{"compound": "tetragonal ErNiB4", "space_group": "I4/mmm, tetragonal", "method": "DFT (r2SCAN)", "volume per atom [Å³/atom]": 9.8, "measured": "volume 9.97 Å³/atom (diffraction)"}
{"compound": "tetragonal MgCu2GeTe4", "space_group": "I-42m, tetragonal", "system": "at a pressure of 8 GPa", "method": "DFT (PBEsol)", "volume per atom [Å³/atom]": 24.8}